DFT results

r²SCAN shifted to the HSE06 gap gives TlFe2S3 (P21/m) a long-wavelength limit of the optical refractive index n∞ of 2.68, an optical permittivity ε_opt of 7.17, a refractive index at a wavelength of 589 nm of 3.08, a Δn(λ → ∞) of 0.396, a birefringence (λ = 589 nm) of 0.570 and a photon energy at which the direct absorption coefficient reaches 1 μm⁻¹ of 2.41 eV.

r²SCAN shifted to the HSE06 gap predicts that Gd(SO4)(OH) (P21/c) has a long-wavelength limit of the optical refractive index n∞ of 1.69, an optical permittivity ε_opt of 2.85, a refractive index at a wavelength of 589 nm of 1.70, a Δn(λ → ∞) of 0.017, a birefringence (λ = 589 nm) of 0.018 and an Abbe no. of 92.

r²SCAN shifted to the HSE06 gap gives dysprosium gallium garnet (Dy₃Ga₅O₁₂) (remark: 4f levels left out) a long-wavelength limit of the optical refractive index n∞ of 1.90, an optical permittivity ε_opt of 3.59, a refractive index at a wavelength of 589 nm of 1.92, an Abbe no. of 49, a photon energy at which the direct absorption coefficient reaches 1 μm⁻¹ of 5.29 eV and a calculated offset of the absorption onset above the band gap of 0.00 eV.

r²SCAN shifted to the HSE06 gap gives Cu1 In5 S8 (P-42m) a long-wavelength limit of the optical refractive index n∞ of 2.44, an optical permittivity ε_opt of 5.96, a refractive index at a wavelength of 589 nm of 2.60, a Δn(λ → ∞) of 0.084, a birefringence (λ = 589 nm) of 0.172 and a photon energy at which the direct absorption coefficient reaches 1 μm⁻¹ of 1.59 eV.

r²SCAN+U shifted to the HSE06 gap gives Am1 O4 U1 (R-3m) a long-wavelength limit of the optical refractive index n∞ of 2.40, an optical permittivity ε_opt of 5.74, a refractive index at a wavelength of 589 nm of 2.60, a Δn(λ → ∞) of 0.288, a birefringence (λ = 589 nm) of 0.421 and a photon energy at which the direct absorption coefficient reaches 1 μm⁻¹ of 2.63 eV.

r²SCAN+rVV10 shifted to the HSE06 gap predicts that As2 Au3 Cs1 K2 (R-3m) has a long-wavelength limit of the optical refractive index n∞ of 2.96, an optical permittivity ε_opt of 8.74, a refractive index at a wavelength of 589 nm of 3.87, a Δn(λ → ∞) of 0.214, a birefringence (λ = 589 nm) of 0.705 and a photon energy at which the direct absorption coefficient reaches 1 μm⁻¹ of 1.50 eV.

r²SCAN+rVV10 shifted to the HSE06 gap predicts that Ge1 Np1 Se4 Tl2 (P2/m) has a long-wavelength limit of the optical refractive index n∞ of 3.29, an optical permittivity ε_opt of 10.8, a refractive index at a wavelength of 589 nm of 3.94, a Δn(λ → ∞) of 0.096, a birefringence (λ = 589 nm) of 0.364 and a photon energy at which the direct absorption coefficient reaches 1 μm⁻¹ of 1.34 eV.

r²SCAN+rVV10 shifted to the HSE06 gap gives C₁₀H₁₈N₄O₆ (P-1) a long-wavelength limit of the optical refractive index n∞ of 1.60, an optical permittivity ε_opt of 2.56, a refractive index at a wavelength of 589 nm of 1.62, a Δn(λ → ∞) of 0.174, a birefringence (λ = 589 nm) of 0.182 and an Abbe no. of 59.

r²SCAN+U shifted to the HSE06 gap predicts that Mo1 Nb1 O6 Sr2 (P2₁/c) has a long-wavelength limit of the optical refractive index n∞ of 2.39, an optical permittivity ε_opt of 5.73, a refractive index at a wavelength of 589 nm of 2.81, a Δn(λ → ∞) of 0.037, a birefringence (λ = 589 nm) of 0.098 and a photon energy at which the direct absorption coefficient reaches 1 μm⁻¹ of 2.40 eV.

r²SCAN+rVV10 shifted to the HSE06 gap predicts that B1 S1 (R3m) has a long-wavelength limit of the optical refractive index n∞ of 2.40, an optical permittivity ε_opt of 5.74, a refractive index at a wavelength of 589 nm of 2.47, a Δn(λ → ∞) of 0.361, a birefringence (λ = 589 nm) of 0.395 and an Abbe no. of 28.

r²SCAN+U shifted to the HSE06 gap predicts that Co1 Li1 O4 P1 (C2/c) has a long-wavelength limit of the optical refractive index n∞ of 1.72, an optical permittivity ε_opt of 2.97, a refractive index at a wavelength of 589 nm of 1.74, a Δn(λ → ∞) of 0.035, a birefringence (λ = 589 nm) of 0.039 and an Abbe no. of 59.

r²SCAN+U shifted to the HSE06 gap predicts that Mn1 O4 Se1 (Pnma) has a long-wavelength limit of the optical refractive index n∞ of 1.79, an optical permittivity ε_opt of 3.20, a refractive index at a wavelength of 589 nm of 1.82, a Δn(λ → ∞) of 0.014, a birefringence (λ = 589 nm) of 0.011 and an Abbe no. of 35.

r²SCAN+U+rVV10 shifted to the HSE06 gap gives Br8 In1 Mn2 Tl1 (C2/m) a long-wavelength limit of the optical refractive index n∞ of 1.97, an optical permittivity ε_opt of 3.89, a refractive index at a wavelength of 589 nm of 2.05, a Δn(λ → ∞) of 0.081, a birefringence (λ = 589 nm) of 0.095 and an Abbe no. of 16.

r²SCAN shifted to the HSE06 gap predicts that Ca1 O4 Te1 (I4₁/a) has a long-wavelength limit of the optical refractive index n∞ of 1.88, an optical permittivity ε_opt of 3.54, a refractive index at a wavelength of 589 nm of 1.92, a Δn(λ → ∞) of 0.034, a birefringence (λ = 589 nm) of 0.035 and an Abbe no. of 31.

r²SCAN shifted to the HSE06 gap predicts that Ba2 Cd1 O7 Si2 (P-42₁m) has a long-wavelength limit of the optical refractive index n∞ of 1.69, an optical permittivity ε_opt of 2.86, a refractive index at a wavelength of 589 nm of 1.71, a Δn(λ → ∞) of 0.004, a birefringence (λ = 589 nm) of 0.006 and an Abbe no. of 54.

r²SCAN shifted to the HSE06 gap gives Cu4 S16 Sn7 (R3m) a long-wavelength limit of the optical refractive index n∞ of 3.15, an optical permittivity ε_opt of 9.94, a refractive index at a wavelength of 589 nm of 3.00, a Δn(λ → ∞) of 0.211, a birefringence (λ = 589 nm) of 0.086 and a photon energy at which the direct absorption coefficient reaches 1 μm⁻¹ of 0.92 eV.

r²SCAN shifted to the HSE06 gap predicts that ATO-type AlPO₄ has a long-wavelength limit of the optical refractive index n∞ of 1.40, an optical permittivity ε_opt of 1.95, a refractive index at a wavelength of 589 nm of 1.40, a Δn(λ → ∞) of 0.001, a birefringence (λ = 589 nm) of 0.001 and an Abbe no. of 87. Experimentally, AlPO4 (P3221) has an electronic permittivity of 2.35 (along c, optical value quoted from Weber's handbook). Experimentally, AlPO4 (berlinite, P3121) has a refractive index of 1.524 (at 589 nm).

r²SCAN shifted to the HSE06 gap+SOC predicts that Al1 Bi1 Hf2 Ni2 (I-42d) has a long-wavelength limit of the optical refractive index n∞ of 4.59, an optical permittivity ε_opt of 21.0, a refractive index at a wavelength of 589 nm of 4.53, a Δn(λ → ∞) of 0.036, a birefringence (λ = 589 nm) of 0.267 and a photon energy at which the direct absorption coefficient reaches 1 μm⁻¹ of 0.84 eV.

r²SCAN+rVV10 shifted to the HSE06 gap predicts that C1 Cs1 N1 Se1 (Pnma) has a long-wavelength limit of the optical refractive index n∞ of 1.82, an optical permittivity ε_opt of 3.32, a refractive index at a wavelength of 589 nm of 1.87, a Δn(λ → ∞) of 0.275, a birefringence (λ = 589 nm) of 0.311 and an Abbe no. of 24.

r²SCAN+U+rVV10 shifted to the HSE06 gap gives K2VCl4 (I4/mmm) a long-wavelength limit of the optical refractive index n∞ of 1.66, an optical permittivity ε_opt of 2.77, a refractive index at a wavelength of 589 nm of 1.68, a Δn(λ → ∞) of 0.004, a birefringence (λ = 589 nm) of 0.005 and an Abbe no. of 44.

r²SCAN shifted to the HSE06 gap+SOC gives LiSrNpO5 (C2/c) a long-wavelength limit of the optical refractive index n∞ of 1.98, an optical permittivity ε_opt of 3.91, a refractive index at a wavelength of 589 nm of 2.05, a Δn(λ → ∞) of 0.053, a birefringence (λ = 589 nm) of 0.029 and an Abbe no. of 16.

r²SCAN+rVV10 shifted to the HSE06 gap predicts that C₄H₈AsOPS₂ (P-1) has a long-wavelength limit of the optical refractive index n∞ of 1.95, an optical permittivity ε_opt of 3.80, a refractive index at a wavelength of 589 nm of 2.00, a Δn(λ → ∞) of 0.102, a birefringence (λ = 589 nm) of 0.124 and an Abbe no. of 26.

r²SCAN+rVV10 shifted to the HSE06 gap gives ordered SnSe₁.₅S₀.₅ (Pmn2₁) a long-wavelength limit of the optical refractive index n∞ of 2.96, an optical permittivity ε_opt of 8.78, a refractive index at a wavelength of 589 nm of 3.52, a Δn(λ → ∞) of 0.073, a birefringence (λ = 589 nm) of 0.265 and a photon energy at which the direct absorption coefficient reaches 1 μm⁻¹ of 1.88 eV.

r²SCAN+rVV10 shifted to the HSE06 gap predicts that Na2CaMgSb2 (Pmc21) has a long-wavelength limit of the optical refractive index n∞ of 2.95, an optical permittivity ε_opt of 8.70, a refractive index at a wavelength of 589 nm of 3.66, a Δn(λ → ∞) of 0.044, a birefringence (λ = 589 nm) of 0.146 and a photon energy at which the direct absorption coefficient reaches 1 μm⁻¹ of 1.78 eV.